Calculated properties

formula; symmetry; system; theory; result; observed
aluminium nitride (AlN); -; -; PBEsol; entropy at 298.15 K 20.88 J/(mol K); standard entropy 20.2 J/(mol K) (298.15 K, evaluated compilation)
anti-CdI2-type disilver monofluoride; -; -; PBEsol with the coupling to phonons; Sommerfeld coefficient γ 1.08 mJ/(mol K²); Sommerfeld coefficient 0.621 mJ/(mol K²)
potassium hexafluoroaurate(V) (KAuF6); R-3; element: K; PBEsol, harmonic, at constant volume; harmonic heat capacity at 298 K by PBEsol 167.2 J/(mol K); -
B1 cadmium monoxide (CdO); -; -; PBEsol; "mean linear thermal expansion coefficient at 300 K 12.76 10⁻⁶/K; mean Grüneisen parameter at 300 K 1.965; heat capacity at constant pressure at 300 K 45.72 J/(mol K); entropy at 298.15 K 57.04 J/(mol K)"; linear thermal expansion coefficient 13.4 10⁻⁶/K (NaCl type, mean coefficient on heating, labelled alpha-1000), heat capacity 43.4 J/(mol K) (298.15 K, evaluated compilation), standard entropy 54.8 J/(mol K) (fcc, 298 K)